First-principles data

With r2SCAN+rVV10, we obtain for C16H16I2O14Zn2 (C2) a mean Bader basin volume V_Bader of Zn of 9.3 Å^3, a mean Bader basin volume V_Bader of H of 3.3 Å^3, a mean Bader basin volume V_Bader of C of 8.9 Å^3, a mean Bader basin volume V_Bader of O of 16.7 Å^3 and a mean Bader basin volume V_Bader of I of 48.0 Å^3.

Calculations on C8H28Cu2N12O6S6 (P-1) with r2SCAN+rVV10 yield a mean net atomic charge of Cu from Bader analysis of 0.49 e, a mean net atomic charge of C from Bader analysis of 1.22 e, a mean net atomic charge of O from Bader analysis of -1.26 e, a mean net atomic charge of N from Bader analysis of -1.32 e, a mean net atomic charge of H from Bader analysis of 0.50 e and a mean net atomic charge of S from Bader analysis of -0.22 e.

Calculations on rock salt CaSe (Fm-3m) (on the r2SCAN+rVV10 structure) with HISS yield a calculated electronic band gap of 3.41 eV. Experimentally, CaSe (Fm-3m) has a band gap of 3.85 eV.

With HSE06+D3, we obtain for TeSe2 (C2) (-2% uniaxial strain along [010]) a calculated lowest direct bandgap of 1.760 eV, a strain energy per atom of 0.539 meV/atom and a σ (uniaxial, tension positive) of -0.263 GPa.

Calculations on the Ni-Au-Al compound Ni4AuAl5 (P4/mmm) with r2SCAN yield a volume-normalized absorption cross section of a small nanosphere in water (400–700 nm) of 18 μm²/μm³ and a volume-normalized absorption cross section of a small nanosphere in water (700–1350 nm) of 8.7 μm²/μm³.

Calculations on Mo2C (Pbcn) with r2SCAN yield a Mo 4d PDOS at EF (states/eV/Mo atom) of 0.71 and a C 2p PDOS at EF (states/eV/C atom) of 0.085.

With r2SCAN with HSE06 band edges, we obtain for a K-on-Ba substitution in Ba2NH (R-3m) a triple donor level (3+/2+) above Ev of 0.47 eV, a triple donor level (3+/2+) below Ec of 1.51 eV, a transition level (2+/−) above Ev of 1.04 eV and a transition level (2+/−) below Ec of 0.94 eV.

Calculations on La2MgRuO6 (lanthanum magnesium ruthenium oxide) (P2_1/c) with r2SCAN yield a net magnetic moment μ of 0.20 Bohr magnetons per atom.

Calculations on MgMn6O12 (magnesium manganese oxide) (Cc) with r2SCAN+U yield an occupation n_3d per Mn atom of 4.8, a band center ε_3d − E_VBM of occupied Mn states of -3.94 eV, an occupation n_2p per O atom of 5.0 and a band center ε_2p − E_VBM of occupied O states of -3.34 eV.

With PBEsol+DMFT, we obtain for D019 MoCo3 (P63/mmc) (-3% uniaxial strain along [1-100]) a largest persistent d-electron local moment in the paramagnet of 0.242 Bohr magnetons, a maximum equal-time d-shell moment of 1.761 Bohr magnetons and a m*/m_band of 1.514.

With r2SCAN+rVV10, we obtain for RaHAt (P4/nmm) a principal component of the electric field gradient at the radium site of 11.2 ×10²¹ V/m², a quadrupole asymmetry parameter for radium of 0.00, a principal component of the electric field gradient at the hydrogen site of -0.061 ×10²¹ V/m², a quadrupole asymmetry parameter for hydrogen of 0.00, a H quadrupolar coupling constant CQ (absolute value) of 0.0042 MHz and a maximum hydrogen nuclear quadrupole resonance (NQR) frequency of 0.0032 MHz.

Calculations on ZnWO4 (zinc tungsten oxide) (P2/c) with r2SCAN yield a root-mean-square displacement of Zn along one axis at 0 K of 0.043 Å, a root-mean-square displacement of W along one axis at 0 K of 0.027 Å and a root-mean-square displacement of O along one axis at 0 K of 0.054 Å.

Calculations on ZnMoO4 (P21/c) with r2SCAN yield a phonon contribution to the Helmholtz free energy (T = 50 K) of 69 meV/atom, a phonon contribution to the Helmholtz free energy (T = 100 K) of 66 meV/atom, a phonon contribution to the Helmholtz free energy (T = 200 K) of 55 meV/atom, a phonon contribution to the Helmholtz free energy (T = 298 K) of 35 meV/atom, a phonon contribution to the Helmholtz free energy (T = 600 K) of -60 meV/atom and a phonon contribution to the Helmholtz free energy (T = 1000 K) of -240 meV/atom.

Calculations on Pa2TeS (R-3m) with r2SCAN yield an average volume per atom of 24.8 Å^3/atom.

With r2SCAN, we obtain for Ti2MoWAg6Al6 (Fmmm) (-2.4% uniaxial strain along [010]) an average volume per atom of 16.1 Å^3/atom.

Calculations on Zr2IrAl3 (P63/mmc) with r2SCAN yield a shear modulus of 97 GPa and a Young's modulus (Y) of 240 GPa.

With r2SCAN, we obtain for TiIn2 (P4/mmm) a mean Bader basin volume V_Bader of Ti of 14.2 Å^3 and a mean Bader basin volume V_Bader of In of 25.7 Å^3.

With HSE06, we obtain for RbC4O3SF9 (P2_1/c) a calculated electronic band gap of a single layer of 7.60 eV.

Calculations on SrY2S4 (strontium yttrium sulfide) (P2/m) with r2SCAN yield a G_Hill of 33.01 GPa, an isotropic Young's modulus in the Voigt–Reuss–Hill (VRH) scheme of 81.38 GPa, a Voigt-Reuss-Hill Poisson ratio ν_VRH of 0.233, a longitudinal acoustic velocity (polycrystalline average) of 5.250 km/s and a polycrystalline shear wave velocity of 3.099 km/s.

Calculations on Mg2AgAlSe4 (I-42m) (+2.4% biaxial strain in the (001) plane) with BEEF-vdW yield an average volume per atom of 26.8 Å^3/atom.

Calculations on the (101) surface plane of HfFeP (hafnium iron phosphide) (Pnma) (top layer HfP, then Hf) with r2SCAN yield a m_loc of the uppermost Fe sites of 2.38 Bohr magnetons.

With HSE06, we obtain for LiCuMn3Se4 (lithium copper manganese selenide) (P-42m) a calculated electronic band gap of 2.50 eV.

With r2SCAN with HSE06 band edges, we obtain for Ni on Bi's site in Sr2Bi2O2Se3 (C2/m) (remark: further charges may be stable) a double acceptor level (−/2−) above Ev of 1.33 eV and a double acceptor level (−/2−) below Ec of 0.36 eV.

Calculations on CsCaSbCl6 (P312) with r2SCAN yield an average volume per atom of 36.7 Å^3/atom.

With HSE06 with spin–orbit coupling, we obtain for ZnWN2 (zinc tungsten nitride) (P6_3/mmc) an undoped Seebeck coefficient at 600 K of -160 μV K⁻¹ and an undoped Seebeck coefficient at 900 K of -121 μV K⁻¹.

With PBEsol, we obtain for Mg2AuInS4 (Pmm2) an average volume per atom of 23.4 Å^3/atom.

With r2SCAN, we obtain for Ba3Cu2O4F2 (I4/mmm) a first-neighbor distance r(Cu–O) of 1.97 Å, a first-neighbor distance r(Cu–F) of 2.64 Å and a first-neighbor distance r(Ba–O) of 2.70 Å.

With r2SCAN, we obtain for the Y-Co-Ir compound Y6Co2Ir (C2/m) a calculated band gap in the presence of spin-orbit coupling of 0.00 eV.

Calculations on Mo2Si2O7 (Fdd2) with r2SCAN+U yield a B0 of 171 GPa.

Calculations on Sc4InGeC2 (P-6m2) with r2SCAN yield a principal component of the electric field gradient at the indium site of -31.6 ×10²¹ V/m², a quadrupole asymmetry parameter for indium of 0.00, an In quadrupolar coupling constant CQ (absolute value) of 591 MHz, a maximum indium nuclear quadrupole resonance (NQR) frequency of 98.4 MHz, a principal component of the electric field gradient at the germanium site of -27.0 ×10²¹ V/m² and a quadrupole asymmetry parameter for germanium of 0.00.

With r2SCAN+U, we obtain for LaMn3Cr4O12 (lanthanum manganese chromium oxide) (Im-3) a quadrupole asymmetry parameter for chromium of 0.00, a Cr quadrupolar coupling constant CQ (absolute value) of 0.454 MHz, a maximum chromium nuclear quadrupole resonance (NQR) frequency of 0.227 MHz, a principal component of the electric field gradient at the oxygen site of -5.53 ×10²¹ V/m², a quadrupole asymmetry parameter for oxygen of 0.08 and an O quadrupolar coupling constant CQ (absolute value) of 3.42 MHz.

With PBE0, we obtain for K2PtH4 (potassium platinum hydride) (P4/mmm) a net magnetic moment μ of 0.00 Bohr magnetons per atom.